In3Ba4 [R-3]
functional: DFT-r2SCAN
volume per atom: 40.5 Å3/atom

AlB4N5 [R3m], (0001)-plane biaxial strain: +0.5%
functional: GFN1-xTB (tight binding)
volume per atom: 7.0 Å3/atom

AlZnON [Pca21]
functional: r2SCAN+rVV10
volume per atom: 10.9 Å3/atom

SnZn2Fe3 [P-3m1]
functional: DFT-PBEsol
volume per atom: 13.1 Å3/atom

V4Ag11KO16 [Pbca]
functional: r2SCAN+D4
volume per atom: 14.1 Å3/atom

CuAgZn2 [P4/mmm]
functional: DFT-r2SCAN
volume per atom: 14.0 Å3/atom

Al2Co2Ti [I4/mmm], pressurized to 2 GPa
functional: DFT-PBEsol
volume per atom: 12.8 Å3/atom

LuAs2O4Cl [P4/mmm]
functional: DFT-HSE06
volume per atom: 13.6 Å3/atom

Mo2Ge3 [C2/m]
functional: MACE-MPA-0 (machine-learned potential)
volume per atom: 17.1 Å3/atom

Ga2Pd6Sb [P-62m]
functional: DFT-r2SCAN
volume per atom: 15.8 Å3/atom

sodium fluoride [P63/mmc]
functional: PET-OMat-S+D3(BJ) (machine-learned potential)
volume per atom: 15.0 Å3/atom
expt.: NaF (Fm-3m): volume 12.44 Å³/atom (303 K, diffraction)

Bi4Pt4Ba3 [Immm]
functional: r2SCAN+rVV10
volume per atom: 28.8 Å3/atom

VUBa2O6 [R-3m]
functional: r2SCAN+U
volume per atom: 14.7 Å3/atom

AuAg2 [I4/mmm]
functional: DFT-PBEsol
volume per atom: 16.7 Å3/atom

Ta12C7N [R3]
functional: DFT-r2SCAN
volume per atom: 12.7 Å3/atom

Ta3N2 [R-3c]
functional: DFT-r2SCAN
volume per atom: 12.3 Å3/atom